First-principles data

α-O8V2Zn3, Nb_Zn (site 2 of 2), 1/6 substitution | PBEsol | calculated widest gap near the Fermi level: 2.268 eV | calculated gap between filled and empty levels: 0.000 eV; vs measured: undoped O8V2Zn3 (Cmce): band gap 2.96 eV (powder, UV-vis absorption edge with integrating sphere)
Al5As4Bi3In2 (space group R3m, rhombohedral), -0.8% [1-100] uniaxial strain | HISS | energy relative to the unstrained cell: 0.525 meV/atom | uniaxial stress, positive in tension: -0.776 GPa
O6PdPt2Sr (space group Cmmm, orthorhombic) | r2SCAN | calculated smallest direct gap: 0.335 eV
Y2Ir2Si (space group C2/c) | r2SCAN | unscreened plasma energy of free electrons: 2.83 eV | least unscreened plasma energy over polarisations: 2.22 eV | lowest plasmon: 15.43 eV | sunlight absorbed by an opaque piece: 48 % | daylight through a 10 nm film: 35 % | width of hyperbolic range: 0.00 eV
KMn(HSO4)(SO4)·2H2O (space group P1, triclinic) | r2SCAN+U | electron density of states mass: 0.33 m_e | effective density of conduction states at 300 K: 4.8e+18 per cm³ | distance to the next conduction band of its spin: 2.22 eV | distance to the conduction bottom of the other spin: 0.23 eV | hole mass: 14 m_e | hole density of states mass: 9.6 m_e
BiO6SbTi (space group P-31c, trigonal) | r2SCAN | hole mass (in the ab plane): 0.70 m_e | hole mass (along c): 0.53 m_e
Rb2Pd3S4 (space group Fddd), at 300 K | r2SCAN | lattice thermal conductivity: 2.0 W/(m K) | isotopically pure lattice thermal conductivity: 2.0 W/(m K) | lattice thermal conductivity in 100 nm grains: 1.8 W/(m K) | lattice thermal diffusivity: 1.3 mm²/s | isochoric heat capacity: 1.54 MJ/(m³ K) | heat capacity weighted anharmonic linewidth percent of frequency: 1.8
ZB InP, Vac_In–Cd_In center | HSE06 (remark: Cd_In–v_In(0) can rearrange into a lower defect; the host may rearrange around Cd_In–v_In(0); Cd_In–v_In can rearrange into a lower defect; v_In(0) can rearrange into a lower defect; the host may rearrange around v_In(0); v_In can rearrange into a lower defect) | binding energy (positive if they attract) (Fermi level at the valence band's top): 2.06 eV | binding energy (positive if they attract) (between neutral defects): 2.06 eV
BFe2GaO5 (space group Pbam, orthorhombic) | r2SCAN+U | magnetic moment: 0.44 μB per atom
amorphous Zr65Ta29Hf6 oxide | r2SCAN+rVV10 (remark: a learned potential made the glass) | density: 6.556 g/cm³ | Young's modulus: 125.377 GPa | mean coordination of the cations: 6.479 | mean bond length: 2.094 Å | formation energy: -3.467 eV/atom
Ge5SSe3Te (space group R3m, rhombohedral) | LDA (remark: doubtful: it relaxed to a cell whose proportions differ from the given one's by over 8%) | volume: 22.3 Å³ per atom
Co2NbZr2 (space group Immm, orthorhombic) | r2SCAN | elastic constant (C11): 224 GPa | elastic constant (C12): 155 GPa | elastic constant (C13): 122 GPa | elastic constant (C22): 240 GPa | elastic constant (C23): 105 GPa | elastic constant (C33): 223 GPa
PbSSe (space group P2/m, monoclinic), superlattice period 1 + 1 | PBEsol | onset of strong absorption (10 per μm): 0.831 eV | reflectance at 589 nm: 36.96 % | refractive index at 589 nm: 3.633 | extinction coefficient at 589 nm: 1.260 | refractive index at 193 nm: 1.382 | extinction coefficient at 193 nm: 1.881
Cl4Rb2Zn (space group Pnma, orthorhombic) | r2SCAN + SOC | valence spin splitting: 0.00 meV | valence spin splitting coefficient α: 0.00 eV Å | conduction spin splitting: 0.00 meV | conduction spin splitting coefficient α: 0.00 eV Å
F8Mg3Na2 (space group C2/m, monoclinic) | r2SCAN | bulk modulus: 55 GPa
SmMgIn (space group P-62m) | HSE06 | undoped Seebeck coefficient (a, 300 K): 3 μV/K | undoped Seebeck coefficient (a, 600 K): 3 μV/K | undoped Seebeck coefficient (a, 900 K): -5 μV/K | undoped Seebeck coefficient (c, 300 K): -19 μV/K | undoped Seebeck coefficient (c, 600 K): -31 μV/K | undoped Seebeck coefficient (c, 900 K): -30 μV/K